Computed values

| Crystal | Space group | Method | Result | measured |
|---|---|---|---|---|
| C3H4N8O4 | P-1 | r2SCAN+rVV10 shifted to the HSE06 gap | long-wavelength refractive index 1.73; high-frequency relative permittivity 2.99; real refractive index (589 nm) 1.76; long-wavelength birefringence 0.244; birefringence at 589 nm 0.267; Abbe no. 30 | - |
| ThH2Br2 | R-3m | r2SCAN+rVV10 shifted to the HSE06 gap | long-wavelength refractive index 2.19; high-frequency relative permittivity 4.81; real refractive index (589 nm) 2.28; long-wavelength birefringence 0.080; birefringence at 589 nm 0.092; Abbe no. 20 | - |
| TaCaBaN3 | Cmcm | r2SCAN shifted to the HSE06 gap | long-wavelength refractive index 2.49; high-frequency relative permittivity 6.22; real refractive index (589 nm) 2.66; long-wavelength birefringence 0.116; birefringence at 589 nm 0.144; Abbe no. 11 | - |
| NaHAt | P-1 | r2SCAN shifted to the HSE06 gap + SOC | long-wavelength refractive index 1.86; high-frequency relative permittivity 3.45; real refractive index (589 nm) 1.94; long-wavelength birefringence 0.043; birefringence at 589 nm 0.052; Abbe no. 14 | - |
| SnYNaCl6 | P-31c | r2SCAN+rVV10 shifted to the HSE06 gap | long-wavelength refractive index 1.88; high-frequency relative permittivity 3.55; real refractive index (589 nm) 1.94; long-wavelength birefringence 0.017; birefringence at 589 nm 0.016; Abbe no. 20 | - |
| TiLi2K4Ge4O13 | P4nc | r2SCAN shifted to the HSE06 gap | long-wavelength refractive index 1.68; high-frequency relative permittivity 2.82; real refractive index (589 nm) 1.70; long-wavelength birefringence 0.010; birefringence at 589 nm 0.010; Abbe no. 44 | - |
| MoLaO4Cl | C2/m | r2SCAN shifted to the HSE06 gap | long-wavelength refractive index 1.91; high-frequency relative permittivity 3.64; real refractive index (589 nm) 1.95; long-wavelength birefringence 0.114; birefringence at 589 nm 0.125; Abbe no. 29 | - |
| BaV2P4O14 | P-1 | r2SCAN+U shifted to the HSE06 gap | long-wavelength refractive index 1.66; high-frequency relative permittivity 2.74; real refractive index (589 nm) 1.68; long-wavelength birefringence 0.039; birefringence at 589 nm 0.045; Abbe no. 43 | - |
| Zn2HgTe3 | Cc | r2SCAN+rVV10 shifted to the HSE06 gap | long-wavelength refractive index 2.94; high-frequency relative permittivity 8.64; real refractive index (589 nm) 3.36; long-wavelength birefringence 0.035; birefringence at 589 nm 0.068; lowest photon energy with direct absorption coefficient α_dir ≥ 1 μm⁻¹ 1.49 eV | - |
| Li4CuAt5 | R3m | r2SCAN+rVV10 shifted to the HSE06 gap | long-wavelength refractive index 1.99; high-frequency relative permittivity 3.98; real refractive index (589 nm) 2.09; long-wavelength birefringence 0.035; birefringence at 589 nm 0.081; lowest photon energy with direct absorption coefficient α_dir ≥ 1 μm⁻¹ 2.49 eV | - |
| RbNa2RhH6 | P-3m1 | r2SCAN shifted to the HSE06 gap | long-wavelength refractive index 1.70; high-frequency relative permittivity 2.87; real refractive index (589 nm) 1.75; long-wavelength birefringence 0.025; birefringence at 589 nm 0.023; Abbe no. 18 | - |
| CsW(PO4)2 | C2/m | r2SCAN+U shifted to the HSE06 gap | long-wavelength refractive index 1.81; high-frequency relative permittivity 3.26; real refractive index (589 nm) 1.83; long-wavelength birefringence 0.034; birefringence at 589 nm 0.117; lowest photon energy with direct absorption coefficient α_dir ≥ 1 μm⁻¹ 1.86 eV | - |
| CdP2 | I4122 | r2SCAN shifted to the HSE06 gap | long-wavelength refractive index 3.12; high-frequency relative permittivity 9.74; real refractive index (589 nm) 3.60; long-wavelength birefringence 0.193; birefringence at 589 nm 0.289; lowest photon energy with direct absorption coefficient α_dir ≥ 1 μm⁻¹ 2.29 eV | CdP2 (P43212): refractive index 3.281 (single crystal, at 632.8 nm, along c, 293 K); CdP2 (tetragonal): electronic permittivity 7.7 (single crystal, along c, 300 K, infrared reflectivity oscillator fit) |
| CuLa2BaO5 | I4/mcm | r2SCAN shifted to the HSE06 gap | long-wavelength refractive index 2.05; high-frequency relative permittivity 4.22; real refractive index (589 nm) 2.12; long-wavelength birefringence 0.058; birefringence at 589 nm 0.081; lowest photon energy with direct absorption coefficient α_dir ≥ 1 μm⁻¹ 3.27 eV | - |
| BiCaLiF6 | P-31c | r2SCAN shifted to the HSE06 gap + SOC | long-wavelength refractive index 1.60; high-frequency relative permittivity 2.57; real refractive index (589 nm) 1.63; long-wavelength birefringence 0.005; birefringence at 589 nm 0.005; Abbe no. 38 | - |
| VSnCrO6 | P42nm | r2SCAN+U shifted to the HSE06 gap | long-wavelength refractive index 2.60; high-frequency relative permittivity 6.73; real refractive index (589 nm) 2.96; long-wavelength birefringence 0.125; birefringence at 589 nm 0.258; lowest photon energy with direct absorption coefficient α_dir ≥ 1 μm⁻¹ 1.96 eV | - |
| ZnNiCr4S8 | F-43m | r2SCAN shifted to the HSE06 gap | long-wavelength refractive index 2.98; high-frequency relative permittivity 8.88; real refractive index (589 nm) 3.49; lowest photon energy with direct absorption coefficient α_dir ≥ 1 μm⁻¹ 1.81 eV; calculated absorption onset energy minus bandgap 0.44 eV; lowest photon energy with direct absorption coefficient α_dir ≥ 10 μm⁻¹ 1.85 eV | - |
| AgCsBr2 | P4/nmm | r2SCAN+rVV10 shifted to the HSE06 gap | long-wavelength refractive index 1.84; high-frequency relative permittivity 3.40; real refractive index (589 nm) 1.89; long-wavelength birefringence 0.004; birefringence at 589 nm 0.008; Abbe no. 25 | - |
| Mn(HSO4)2·H2O | P21/c | r2SCAN+U+rVV10 shifted to the HSE06 gap | long-wavelength refractive index 1.60; high-frequency relative permittivity 2.55; real refractive index (589 nm) 1.61; long-wavelength birefringence 0.034; birefringence at 589 nm 0.035; Abbe no. 79 | - |
| Ra3Y2MoO9 | P-3m1 | r2SCAN shifted to the HSE06 gap | long-wavelength refractive index 2.12; high-frequency relative permittivity 4.48; real refractive index (589 nm) 2.19; long-wavelength birefringence 0.000; birefringence at 589 nm 0.001; Abbe no. 19 | - |
| Ni2PbF6 | P-31m | r2SCAN+U shifted to the HSE06 gap | long-wavelength refractive index 1.62; high-frequency relative permittivity 2.64; real refractive index (589 nm) 1.64; long-wavelength birefringence 0.005; birefringence at 589 nm 0.006; Abbe no. 45 | - |
| wolframite InTaO4 | P2/c | r2SCAN shifted to the HSE06 gap | long-wavelength refractive index 2.06; high-frequency relative permittivity 4.23; real refractive index (589 nm) 2.10; long-wavelength birefringence 0.063; birefringence at 589 nm 0.068; Abbe no. 36 | - |
| pseudobrookite-type TiGa2O5 | - | r2SCAN shifted to the HSE06 gap | long-wavelength refractive index 2.00; high-frequency relative permittivity 4.02; real refractive index (589 nm) 2.05; long-wavelength birefringence 0.044; birefringence at 589 nm 0.048; Abbe no. 30 | - |
| BaIBr | Pnma | r2SCAN+rVV10 shifted to the HSE06 gap | long-wavelength refractive index 1.98; high-frequency relative permittivity 3.92; real refractive index (589 nm) 2.03; long-wavelength birefringence 0.010; birefringence at 589 nm 0.011; Abbe no. 27 | - |